crystal  space group  case  method  remark  result  experiment
SrIrZnGa  R3m  -  TM  doubtful: it includes the strain energy of another functional's geometry  formation energy -0.29 eV/atom  -
MnAlSi  I4mm  Sb on Si's site  r²SCAN with HSE06 band edges  further charges may be stable  emission FWHM at 300 K for hole capture in charge state 0 0.24 eV  -
amorphous Hf–Y–Nb–Zr–O (19.5 at.% Hf, 6.7 at.% Y, 5.4 at.% Nb, 2 at.% Zr and 66.4 at.% O)  -  -  r²SCAN+rVV10  a learned potential made the glass  Cahill-Watson-Pohl minimum thermal conductivity at T = 300 K 0.93 W/mK; Cahill–Pohl κ_min in the high-temperature limit 1.0 W/mK; longitudinal sound velocity 4.86 km/s; transverse acoustic velocity 2.56 km/s  -
ScPtPdZn  No. 119  -  r2SCAN  -  calculated Eg 0.00 eV  -
ZrNbW2N4  No. 25  -  TM  doubtful: it includes the strain energy of another functional's geometry  formation energy -0.85 eV/atom  -
RhZn2In  No. 139  -  r2SCAN  -  ρλ product along the least favorable axis 23.1 ×10⁻¹⁶ Ω m²  -
MoPd3  I4/mmm  -  PET-OMat-S (machine-learned potential)  -  cell volume per atom 15.1 Å³ per atom  -
MoAs2O7  No. 14  -  r²SCAN+U+rVV10  -  cell volume per atom 13.9 Å³ per atom  volume = 14.08 Å³/atom (293 K, diffraction)